Simulation summary

We ran r²SCAN on Mn<sub>16</sub>SiC<sub>4</sub> (space group C2/m) (remark: metallic, and in good metals electrons carry most of the heat) and found that its Pugh's ductility index (B/G) is 1.27, its P-wave velocity V<sub>P</sub> is 5.80 km/s, its speed of sound (transverse waves) is 3.60 km/s, its Debye sound velocity v<sub>D</sub> is 3.97 km/s, its Debye temperature (Θ<sub>D</sub>) is 526 K and its minimal lattice thermal conductivity (k<sub>min</sub>) is 1.4 W/m·K. We ran r²SCAN on Ni<sub>10</sub>MgSc (space group Pmmm) and found that its V<sub>zz</sub> at the Sc nucleus is 3.76 ×10²¹ V/m², its EFG asymmetry parameter η at the Sc site is 0.04, its magnitude of e²qQ/h at the Sc site is 20.0 MHz, its highest zero-field quadrupole resonance frequency of the Sc nuclei is 4.29 MHz, its V<sub>zz</sub> at the Mg nucleus is 1.70 ×10²¹ V/m² and its EFG asymmetry parameter η at the Mg site is 0.00. We ran r2SCAN+rVV10 on a (100)-oriented surface of C<sub>7</sub>H<sub>12</sub>AgNO<sub>3</sub>S (space group C2) (terminated by H over C, a half-occupied layer of H, Ag, S and H, from the bulk band edges) and found that its E<sub>vac</sub> − E<sub>CBM</sub> is 1.2 eV. We ran r²SCAN on Zn<sub>2</sub>Pd<sub>9</sub>Cr (space group P4/mmm) and found that its V<sub>zz</sub> at the Zn nucleus is 0.04 ×10²¹ V/m². When Cd<sub>4</sub>HgSSe<sub>4</sub> (space group R3m) (cell parameters taken from HgZn<sub>4</sub>SSe<sub>4</sub>) is calculated with HSE, the calculated minimum direct band gap is 1.323 eV. When Ca<sub>3</sub>S<sub>2</sub>Cl<sub>2</sub> (space group C2/m) is calculated with r2SCAN+rVV10, the V<sub>zz</sub> at the S nucleus is -0.42 ×10²¹ V/m², the EFG asymmetry parameter η at the S site is 0.04, the magnitude of e²qQ/h at the S site is 0.710 MHz, the highest zero-field quadrupole resonance frequency of the S nuclei is 0.355 MHz, the V<sub>zz</sub> at the Cl nucleus is 1.97 ×10²¹ V/m² and the EFG asymmetry parameter η at the Cl site is 0.01. When CsCl-type NpAs is calculated with r²SCAN, the volume per atom is 23 Å^3/atom. In experiments on NpAs (Fm-3m), the volume is 24.67 Å³/atom (diffraction). We ran r²SCAN on Sc<sub>8</sub>Ge<sub>3</sub>Se<sub>4</sub>S (space group R-3m) and found that its number of electrons in occupied 3d states per Sc atom is 1.8, its normalized first moment of the occupied Sc 3d projected density of states about E<sub>F</sub> is -2.93 eV, its number of electrons in occupied 4s states per Ge atom is 1.4, its normalized first moment of the occupied Ge 4s projected density of states about E<sub>F</sub> is -8.72 eV, its number of electrons in occupied 4p states per Ge atom is 3.4 and its normalized first moment of the occupied Ge 4p projected density of states about E<sub>F</sub> is -2.17 eV.